Calculated properties

| Compound | Symmetry | System | Theory | Remark | Result | observed |
|---|---|---|---|---|---|---|
| YPd8In2 intermetallic | C2/m, monoclinic | - | r2SCAN meta-GGA | - | DOS at the Fermi level 0.43 per eV per atom | - |
| YB2 on InP(110) | - | - | r2SCAN with HSE06 band edges | this method failed its lab check | Schottky barrier height for electrons 0.25 eV; Schottky barrier height for holes 1.09 eV | - |
| terbium manganese oxide TbMn2O5 | Pbam, orthorhombic | - | r2SCAN+U | - | hole effective mass along the a axis 4.3 m₀; c-axis hole effective mass 4.3 m₀ | - |
| SiO2 (101) [P4_12_12]/rhombohedral ZnPtF6 (01-12) heterostructure | - | - | r2SCAN+rVV10 with HSE06 band edges | - | valence band offset of SiO2 with respect to ZnPtF6 0.11 eV; conduction band offset of SiO2 with respect to ZnPtF6 3.40 eV | - |
| silver chromium tin selenide AgCrSnSe4 | Imma, orthorhombic | at 300 K | r2SCAN meta-GGA | - | upper cut-off frequency enclosing 50% of the integrated spectral thermal conductivity κ(ω) for 100 nm grains 39 cm^-1; upper cut-off frequency enclosing 90% of the integrated spectral thermal conductivity κ(ω) for 100 nm grains 123 cm^-1 | - |
| amorphous In66Sn23Al11 oxide | - | - | r2SCAN+rVV10 | a learned potential made the glass | constant-volume specific heat (harmonic approximation, 100 K) 0.164 J/g·K; constant-volume specific heat (harmonic approximation, 150 K) 0.241 J/g·K; constant-volume specific heat (harmonic approximation, 200 K) 0.302 J/g·K; constant-volume specific heat (harmonic approximation, 250 K) 0.347 J/g·K; constant-volume specific heat (harmonic approximation, 300 K) 0.380 J/g·K; constant-volume specific heat (harmonic approximation, 400 K) 0.422 J/g·K | - |
| barium yttrium telluride BaY2Te4 | Pnma, orthorhombic | Y-on-Ba antisite (Y_Ba) | r2SCAN+rVV10 with HSE06 band edges | - | trap level E_t − E_v (+/0) 1.38 eV; trap depth E_c − E_t (+/0) 0.03 eV | - |
| barium titanium oxide Ba2Ti5O9 | P4/mmm, tetragonal | Sr atom occupying a Ba lattice site (Sr_Ba), 1 in 4 | DFT (PBEsol) | - | energy of substitution -0.02 eV | - |
| CoNi4Al5 intermetallic | P3m1, trigonal | -2.4% biaxial strain in the (0001) plane | HSE06 hybrid DFT | - | magnetic moment per atom 0.25 Bohr magnetons per atom | - |
| C8N2F4 | P2_12_12_1, orthorhombic | - | r2SCAN+rVV10 | - | density-of-states mass of conduction electrons 8.2 m₀; effective density of states at the conduction band edge at 300 K 5.9e+20 per cm³; splitting between the lowest and second-lowest conduction bands 0.00 eV; hole mass 5.1 m₀; m_h* (DOS) 8.9 m₀; VB effective density of states at 300 K 6.6e+20 per cm³ | - |
| RhTe2 on Ge(110) | - | - | r2SCAN with HSE06 band edges | this method failed its lab check | Schottky barrier height for electrons 0.66 eV; Schottky barrier height for holes -0.01 eV | - |
| PdGeTe4 | P2/m | - | r2SCAN+rVV10 | - | C11 81.2 GPa; C12 51.6 GPa; C13 49.7 GPa; C22 115 GPa; C23 40.5 GPa; C33 113 GPa | - |
| copper manganese sulfide CuMnS4 | P2_1/c, monoclinic | - | r2SCAN meta-GGA | - | shear elastic modulus 39.2 GPa; Young's modulus E 100 GPa; Poisson ratio (ν) 0.28; density 3.98 g/cm^3; hydrostatic bulk modulus 74.9 GPa; universal anisotropy index (5G_V/G_R + K_V/K_R − 6) 0.15 | - |
| Mg4TeSe2S | P-4m2 | Se vacancy | r2SCAN+rVV10 with HSE06 band edges | further charges may be stable | zero-phonon line for electron capture in charge state +2 1.60 eV; reorganisation energy λ for electron capture by a centre of charge +2 1.16 eV; average phonon energy for electron capture in charge state +2 17 meV; lower limit of the Huang-Rhys parameter for electron capture at q = +2 68.9; classical energy barrier to non-radiative electron capture by the defect in charge state +2 0.04 eV | - |
| yttrium scandium indium nitride Y2Sc3InN6 | C2, monoclinic | - | DSH | - | calculated widest DOS gap near the Fermi level E_F 2.020 eV; calculated E_gap (HOMO-LUMO) 2.020 eV | - |
| CaZr(PO4)2 | C2/m | - | r2SCAN meta-GGA | - | electron effective mass 2.00 m₀ | - |
| MgSi2B12 | Pnma, orthorhombic | Ga atom occupying a Si lattice site (Ga_Si), site 4c at 0.08 0.25 0.87, in the growth that favours it most | r2SCAN with HSE06 band edges | - | formation energy with the Fermi level at midgap 1.34 eV | - |
| Tb2MgGe2 | P4/mbm | - | r2SCAN meta-GGA | - | real relative permittivity (n² − k²) at 633 nm 12; imaginary part of the relative permittivity at 633 nm 18 | - |
| calcium bismuth scandium oxide Ca2BiScO6 | P2_1/c, monoclinic | - | r2SCAN meta-GGA | - | ε_STH − ε_VBM 1.53 eV; stabilisation energy of the self-trapped hole relative to the delocalised hole 0.542 eV | - |
| SrAg2SnSe2S2 | C2 | at 300 K | r2SCAN+rVV10 | - | upper cut-off frequency enclosing 50% of the integrated spectral thermal conductivity κ(ω) for 100 nm grains 30 cm^-1; upper cut-off frequency enclosing 90% of the integrated spectral thermal conductivity κ(ω) for 100 nm grains 119 cm^-1 | - |
| Mg2Ge2O4(O2) | C2, monoclinic | - | DD-RSH-CAM with spin-orbit coupling | - | calculated excess of the smallest direct bandgap over the fundamental bandgap at the DD-RSH-CAM level 0.00 eV | - |
| sodium cadmium tin sulfide Na2CdSnS4 | I-4, tetragonal | - | r2SCAN+rVV10 | - | centre of gravity of the occupied S 3p states with respect to the top of the valence band -1.52 eV | - |
| MgHfSb2F12 | P3, trigonal | - | rev-vdW-DF2 | - | density 4.41 g/cm^3; E_compound − E_competing phases 46 meV atom⁻¹ | - |
| CaCuO2 | P4/mmm | - | r2SCAN meta-GGA | - | band gap pressure coefficient -1.8 meV/GPa; calculated hydrostatic deformation potential of the gap (dE_g/dlnV) 0.23 eV; calculated hydrostatic deformation potential of the lowest direct gap (dE/d ln V) -0.72 eV; d ln μ/d ln V of the magnetic moment μ 0.24; hydrostatic bulk modulus 127 GPa | bulk modulus 96 GPa |
| BeGeP2 | I-42d, tetragonal | P-on-Ge antisite (P_Ge) | r2SCAN with HSE06 band edges | further charges may be stable | number of unpaired spins in charge state +1 0.00; number of unpaired spins in charge state 0 1 | - |
| Zn3GaB6PO12 | R3m | - | r2SCAN meta-GGA | - | Pugh's ductility index (B/G) 2.01; longitudinal speed of sound 8.90 km/s; shear wave velocity 4.87 km/s; Debye-averaged speed of sound 5.43 km/s; Debye temp. 760 K; minimum lattice thermal conductivity κ_min 2.3 W/m-K | - |
| amorphous SiO2 | - | C on Si's site, mean over sites | HSE06 hybrid DFT | this method failed its lab check; a learned potential made the glass; HSE06 spreads holes too much in silica | trap level E_t − E_v (+/0) 0.85 eV; trap depth E_c − E_t (+/0) 6.64 eV; trap level E_t − E_v (−/2−) 6.48 eV; trap depth E_c − E_t (−/2−) 1.01 eV; trap level E_t − E_v (0/2−) 6.86 eV; trap depth E_c − E_t (0/2−) 0.63 eV | - |
| magnesium monosulfide | R3m, rhombohedral | - | r2SCAN meta-GGA | - | frequency of the most intense IR-active phonon 339 cm^-1; integrated molar absorption coefficient of the strongest IR band 456 km/mol; total infrared intensity 765 km/mol; maximum polar LO phonon wavenumber 435 cm^-1 | MgS (NaCl type, Fm-3m): zone-centre LO phonon 430 cm⁻¹ |
| Nb6FeRh intermetallic | Pm-3, cubic | - | r2SCAN meta-GGA | - | C11 363 GPa; C12 107 GPa; C44 61.3 GPa | - |
| hafnium zirconium silicide HfZrSi2 | Amm2, orthorhombic | - | DFT (PBEsol) | - | lowest zone-centre optic mode frequency (negative when imaginary) 140.9 cm^-1; EPC constant λ 0.156; electron MFP at 300 K 20.71 nm | - |
| pyrite-type PtP2 | Pa-3 | - | r2SCAN meta-GGA | - | electronic contribution to the dielectric constant 17.2; ε_ion 2.73; refraction index 4.15; optical anisotropy Δn 0.000; below-gap reflectance 0.374; electronic polarisability 9.46 Å³ per formula unit | - |
| InGa3As4 | P-43m | holes | HSE06 with spin–orbit coupling | - | largest ratio of power factor to scattering time at 300 K 6.8 ×10¹⁰ W/(m K² s); largest ratio of power factor to scattering time at 600 K 25 ×10¹⁰ W/(m K² s); largest ratio of power factor to scattering time at 900 K 51 ×10¹⁰ W/(m K² s) | - |